Ca₆N₂PbPt (Fm3̄m) was studied in r2SCAN, where its volume equals 22.4 Å³/atom.

Within r2SCAN, Au₄FK₅O₈ (Pmmm) is found to have a density of 6.63 g/cm³, an energy above competing phases of 14 meV/atom and a cohesive energy of 3.43 eV/atom.

Within PBEsol, InAlSb2 (P-4m2) (-2.25% biaxial strain in the (001) plane) is found to have a calculated band gap of 0.54 eV.

Within PBEsol, CN₂NbZr₂ (I4mm) is found to have a lowest optical phonon at the zone centre (negative if imaginary) of 163.1 cm⁻¹.

KF (Fm-3m) was studied in optB88-vdW, where its volume equals 19.0 Å³/atom. Experimentally, it has a volume of 19.11 Å³/atom (diffraction).

CaGeN₂ (I4̄2d) was studied in r2SCAN, harmonic, where its lowest optical phonon at Γ (negative if imaginary) by r2SCAN equals 145 cm⁻¹, its highest phonon at Γ without the LO shift by r2SCAN equals 785 cm⁻¹, its lowest phonon among the waves that double the cell (negative if imaginary) by r2SCAN equals -39 cm⁻¹, its most imaginary phonon (negative, or 0 if there is none) by r2SCAN equals -39 cm⁻¹ and its top of the phonon spectrum by r2SCAN equals 822 cm⁻¹.

The (110) surface of TiMg (Pm-3m) (7.1 Å film) was studied in PBE (remark: doubtful: it includes the strain energy of another functional's geometry), where its surface energy equals 1.54 J/m2.

ZnMnO(PO4) (C2/c) was studied in r2SCAN+U, where its formation energy equals -2.19 eV/atom.

Cr₂Fe₂Li₃O₈ (C2/m) was studied in r2SCAN+U, where its density equals 4.25 g/cm³ and its energy above competing phases equals 77 meV/atom.

Within HSE06@PBE, Ba2CaB2O6 (C2/m) is found to have a calculated band gap of 6.00 eV.

Within PBEsol, BaCd₂Sb₂ (P3̄m1) is found to have a density of 6.396 g/cm³, a mean distance to the nearest neighbour of 2.995 Å, a lattice constant a of 4.772 Å, a lattice constant c of 7.973 Å and a mean distance from the Ba site to its 6 nearest neighbours of 3.455 Å. When it is measured, a = 4.77, c = 8.08 Å (single crystal, single-crystal X-ray diffraction).

O₄SiSn (Cmmm) (+1.8% [100]/[001] shear strain) was studied in PBE, where its lowest optical phonon at the zone centre (negative if imaginary) equals 142.1 cm⁻¹.